r2SCAN+rVV10 run on orthorhombic germanium(II) sulfide in Pnma, orthorhombic, (1 0 0) slab finished: surface ionisation energy by the slab's functional = 5.00 eV, surface electron affinity by the slab's functional = 3.77 eV [measured: GeS (Pnma): surface electron affinity 4.11 eV (photoemission ionisation energy minus band gap); GeS (orthorhombic layered, Pnma): surface ionisation energy 5.74 eV (XPS)]